PH16PdC5N2ClO4 (P-1, 60 atoms per cell, 100 K, diffraction) by measurement -> unit cell volume 572 Å³
MgB2 (AlB2-type hexagonal, P6/mmm, Z = 1, x-ray powder diffraction) by measurement -> unit cell volume 29 Å³
KCuO (I-4m2, Z = 8, diffraction) by measurement -> unit cell volume 476 Å³
BAsPbO5 (P31, Z = 3, single crystal, single-crystal X-ray diffraction) by measurement -> unit cell volume 305 Å³
CeFe4As12 (Im-3, 34 atoms per cell, X-ray diffraction) by measurement -> unit cell volume 571 Å³
Nb3Sn (Cr3Si type, Pm-3n, 8 atoms per cell, 75 at.% Nb) by measurement -> unit cell volume 148 Å³
La2Ni5C3 (tetragonal P4/mbm, P4/mbm, 20 atoms per cell, powder X-ray diffraction) by measurement -> unit cell volume 279 Å³
NdPdP (Ni2In type, P63/mmc, Z = 2) by measurement -> unit cell volume 118 Å³
K4HgTe3O (P212121, Z = 4, 100 K, diffraction) by measurement -> unit cell volume 1290 Å³
Tl2O3 (cubic, Ia-3, Z = 16) by measurement -> unit cell volume 1190 Å³
UFeSi (Pnma, 12 atoms per cell, diffraction) by measurement -> unit cell volume 195 Å³
C11H7N5 (Cc, Z = 4, 180 K, diffraction) by measurement -> unit cell volume 967 Å³
K4GeO4 (P21/c, 36 atoms per cell, diffraction) by measurement -> unit cell volume 656 Å³
BeO (hexagonal, P63mc, Z = 2) by measurement -> unit cell volume 28 Å³
C10H6CuN4NiS4 (P42/mmc, Z = 2, 298 K, diffraction) by measurement -> unit cell volume 752 Å³
SnSe2 (P-3m1, 3 atoms per cell, diffraction) by measurement -> unit cell volume 77 Å³
NaC6O3NH6S (P21/c, Z = 4, 298 K, diffraction) by measurement -> unit cell volume 795 Å³
LaB6 (cubic hexaboride, Pm-3m, Z = 1) by measurement -> unit cell volume 72 Å³
ZnSiO3 (C2/c, Z = 8, diffraction) by measurement -> unit cell volume 442 Å³
MnBi (NiAs type, P63/mmc, Z = 2) by measurement -> unit cell volume 99 Å³
BaHBr (P4/nmm, Z = 2, diffraction) by measurement -> unit cell volume 155 Å³
Ga2O3 (C2/m, 20 atoms per cell, 273 K, diffraction) by measurement -> unit cell volume 209 Å³
Ti3AlC2 (P63/mmc, 12 atoms per cell) by measurement -> unit cell volume 152 Å³
EuAl4 (BaAl4 type, I4/mmm, Z = 2) by measurement -> unit cell volume 216 Å³